{"formula": "HgCdMn2S3Se", "sg": "No. 6", "xc": "r2SCAN meta-GGA", "remark": "not the ground state", "V/N [Å³ per atom]": 25}
{"formula": "Cd4PbTe4Se", "sg": "No. 44", "xc": "DFT-LDA", "V/N [Å³ per atom]": 34}
{"formula": "Co3Ge", "sg": "No. 63", "xc": "r2SCAN meta-GGA", "V/N [Å³ per atom]": 11}
{"formula": "GdTixCr1−xO3 (x = 0.25)", "sg": "No. 62", "case": "random mixed crystal", "xc": "r2SCAN+U", "V/N [Å³ per atom]": 11}
{"formula": "FeCoSi", "sg": "Pnma", "xc": "PET-OMat-S (machine-learned potential)", "V/N [Å³ per atom]": 11}
{"formula": "YCe3Tl4S8", "sg": "No. 166", "xc": "r2SCAN+rVV10", "V/N [Å³ per atom]": 28}
{"formula": "Al5NiLa", "sg": "No. 123", "xc": "r2SCAN meta-GGA", "V/N [Å³ per atom]": 19}
{"formula": "In5CuRh4", "sg": "No. 83", "xc": "r2SCAN+rVV10", "V/N [Å³ per atom]": 16}
{"formula": "Sn2CdBeAs4", "sg": "No. 121", "xc": "r2SCAN+rVV10", "V/N [Å³ per atom]": 25}
{"formula": "Co6Ba4F19", "sg": "No. 5", "xc": "r2SCAN+U", "V/N [Å³ per atom]": 14}
{"formula": "Al4Cu2WNb", "sg": "No. 5", "xc": "DFT (PBEsol)", "V/N [Å³ per atom]": 14}
{"formula": "K3LiTe2", "sg": "Ibam", "xc": "r2SCAN+rVV10", "V/N [Å³ per atom]": 37}
{"formula": "AgLiF5", "sg": "No. 82", "xc": "r2SCAN meta-GGA", "V/N [Å³ per atom]": 13}
{"formula": "C14H11Br2N3O2", "sg": "No. 2", "xc": "r2SCAN+rVV10", "V/N [Å³ per atom]": 11}
{"formula": "Cu16InGa15Te16S16", "sg": "P1", "xc": "HSEsol", "V/N [Å³ per atom]": 22}
{"formula": "Ir2BaGe2", "sg": "No. 70", "xc": "r2SCAN meta-GGA", "V/N [Å³ per atom]": 22}
{"formula": "KCrN2", "sg": "R32", "xc": "r2SCAN meta-GGA", "V/N [Å³ per atom]": 15}
{"formula": "FeLi6Br8", "sg": "No. 139", "xc": "r2SCAN+U", "V/N [Å³ per atom]": 22}
{"formula": "MoBi14O24", "sg": "No. 1", "xc": "HSE06 hybrid DFT", "V/N [Å³ per atom]": 17}
{"formula": "PbTaBa2O6", "sg": "No. 123", "xc": "MS-PBEl", "V/N [Å³ per atom]": 16}
{"formula": "CoMg4Y", "sg": "No. 51", "xc": "r2SCAN meta-GGA", "V/N [Å³ per atom]": 22}
{"formula": "C3H2F6O4S2", "sg": "P21", "case": "at 4 GPa", "expt.": "C3H2F6O4S2 (P21) at ambient pressure: volume = 13.13 Å³/atom (294 K, diffraction)", "xc": "r2SCAN+D3(BJ)", "V/N [Å³ per atom]": 10}
{"formula": "Al2Ca3SrGe2O12", "sg": "No. 115", "xc": "r2SCAN+rVV10", "V/N [Å³ per atom]": 10}
{"formula": "Hf2SiO", "sg": "P63/mmc", "xc": "SG4", "V/N [Å³ per atom]": 14}
{"formula": "SnCdSb2", "sg": "No. 31", "xc": "r2SCAN meta-GGA", "V/N [Å³ per atom]": 35}
{"formula": "marcasite cobalt disulphide", "expt.": "CoS2 (Pa-3): volume = 14.16 Å³/atom (295 K, diffraction)", "xc": "DFT-LDA", "remark": "doubtful", "V/N [Å³ per atom]": 13}
{"formula": "Ru4NbTa3", "sg": "No. 139", "case": "ε_[110] = -0.8%, uniaxial", "xc": "r2SCAN meta-GGA", "V/N [Å³ per atom]": 16}
{"formula": "CuCsH2", "sg": "No. 166", "xc": "r2SCAN meta-GGA", "V/N [Å³ per atom]": 18}
{"formula": "CuRuSc2", "sg": "No. 225", "xc": "r2SCAN meta-GGA", "V/N [Å³ per atom]": 17}
{"formula": "W2SrO6", "sg": "No. 12", "case": "under biaxial strain of -1% in the (001) plane", "xc": "DFT (PBEsol)", "V/N [Å³ per atom]": 14}
{"formula": "Fe2PbI6", "sg": "No. 12", "xc": "rVV10", "V/N [Å³ per atom]": 36}
{"formula": "Y4SnGeN2", "sg": "P-6m2", "xc": "r2SCAN meta-GGA", "V/N [Å³ per atom]": 20}